DFT results

NaPO₃NH₃ (P6₃, hexagonal) by r2SCAN meta-GGA → strongest IR peak position 3049 cm⁻¹, integrated molar absorption coefficient of the strongest IR band 3851 km/mol, IR intensity summed over all modes 7731 km/mol, highest longitudinal-optic (LO) polar mode frequency 3127 cm⁻¹
La₃SbN₂ (Pmmn, orthorhombic), electrons by r²SCAN+SOC (remark: The undoped crystal's own electrons and holes change the coefficient by 10 μV/K or more up to 10¹⁸ per cm³ at 300 K, up to 10¹⁹ at 600 K and up to 10²⁰ at 900 K, and the second set's often at heavier doping and lower temperature too. Those values, of which some even have their sign reversed, hang on the gap, and on giving electrons and holes the same relaxation time. r2SCAN usually makes a gap too narrow. HSE06 gives these bands a gap of 0.25 eV) → Seebeck coefficient S at T = 600 K and doping concentration 1e+18 cm⁻³ -11 μV K⁻¹, Seebeck coefficient S at T = 600 K and doping concentration 1e+19 cm⁻³ -144 μV K⁻¹, Seebeck coefficient S at T = 600 K and doping concentration 1e+20 cm⁻³ -106 μV K⁻¹
MgZnGe₃Te₅ (R3m, rhombohedral) by r²SCAN+rVV10 → volume per atom 29 Å³ per atom
B₂S₂O₉ (C2, monoclinic), sheet, 2-layer by r²SCAN+D3(BJ) → surface ionization energy 10.0 eV
K₂NaZnF₆ (Fm3̄m, cubic) by HSE06 hybrid DFT → calculated smallest direct gap 0.76 eV
Ga₅Al₃As₆Sb₂ (Pm, monoclinic), point defect Sn_Sb (next to 1 Al and 3 Ga), 1/4 substitution by DFT-LDA (remark: doubtful: it includes the strain energy of another functional's geometry) → substitutional energy 0.7 eV
AlB2-type TiB₂ (P6/mmm, hexagonal), point defect V_Ti⁰, Ti-rich limit by r2SCAN meta-GGA → formation energy of the unrelaxed defect 5.50 eV, ΔM_net 0.0 μ_B
ZnMn₃Cr₈S₁₆ (R3m, rhombohedral) by r2SCAN meta-GGA → occupation n_3p per S atom 4.8, centre of gravity of the occupied S 3p states with respect to the top of the valence band -3.05 eV
W₃Mo₃Al₂ (Pmm2, orthorhombic), point defect In_Al (site 1 of 2), 1/8 substitution by PET-OMAD-S (machine-learned potential) → substitutional energy 1.7 eV
Rb2Os3TaO12 (R-3m) by r2SCAN meta-GGA → effective mass of conduction electrons within the a–b plane 7.6 m₀, electron effective mass m_e* along the c direction 24 m₀
Ta₄Nb₃Sn (P4/mmm, tetragonal) by r2SCAN meta-GGA → Re(ε) at 633 nm -3.7, ε″(633 nm) 24
CoPaF₆ (R3̄, rhombohedral) by r²SCAN+U → cobalt electric field gradient (V_zz) 9.37 ×10²¹ V/m², cobalt electric field gradient (EFG) asymmetry parameter 0.00, Co quadrupolar coupling constant C_Q (absolute value) 95.1 MHz, frequency of the uppermost Co NQR line 20.4 MHz, fluorine electric field gradient (V_zz) 5.89 ×10²¹ V/m², fluorine electric field gradient (EFG) asymmetry parameter 0.08
CaCo2Ga5 (Immm) by r2SCAN meta-GGA → ħω_p 4.11 eV, rms band velocity at the Fermi level 4.29 ×10⁵ m/s, ρλ 13.0 ×10⁻¹⁶ Ω m², ω_p,min 3.70 eV, maximum plasma frequency 4.76 eV, ρλ product along the best axis 10.2 ×10⁻¹⁶ Ω m²
Li₂CaSiO₄ (I4̄2m, tetragonal) by PBEsol ΔSCF, scaled to measurement → est. first 4f-to-5d transition energy of Ce(III) in absorption 3.40 eV
Mg₄Rh₂In₅ (P2/m, monoclinic) by r2SCAN meta-GGA → C46 4.7 GPa
UBi₂O₆(112̄0) surface (P3̄m1, trigonal), film 3.9 angstroms in thickness by GGA-PBEsol → surface ionization energy 6.2 eV
SrGa2Sn2 (I4/mmm) by r2SCAN meta-GGA → L* 83, CIELAB a* 1, yellowness (b*) -2, colour coordinate C* (CIELAB) 2
NiPt (P1̄, triclinic) by r2SCAN meta-GGA (remark: metallic, and in good metals electrons carry most of the heat) → B/G ratio 2.62, longitudinal acoustic velocity 4.56 km s⁻¹, shear-wave speed c_s 2.30 km s⁻¹, average sound velocity 2.58 km s⁻¹, T_D 324 K, glass limit of κ_lat 0.91 W m⁻¹ K⁻¹
RaGaAtO6 (P312) by r²SCAN shifted to the HSE06 gap → ordinary-ray index of refraction at a wavelength of 589 nm 2.04, refractive index at 589 nm for light polarized along c 1.96
Pd₅S₂ (P1̄, triclinic) by r2SCAN meta-GGA → density of states within about 0.4 eV of the Fermi energy 0.561 states/eV per atom
Sr2TaNO3 (Cmcm) by HSE06 hybrid DFT → volume per atom 15 Å³ per atom
rhombohedral GaF₃ (112̄0)/orthorhombic BaGeO₃ (001) stack by r²SCAN+rVV10 → interface separation energy 0.95 J/m2, shortest nearest-neighbour distance across the interface 1.89 angstrom, interface dipole barrier 3.86 eV
ScCoNiP₂ (I4̄m2, tetragonal) by r2SCAN meta-GGA → maximum spin moment within an atomic sphere 0.95 μ_B
CeSc(BO3)2 (R-3) by r²SCAN+U → average Ce Bader charge 2.27 e, average Sc Bader charge 2.18 e, average B Bader charge 2.41 e, average O Bader charge -1.55 e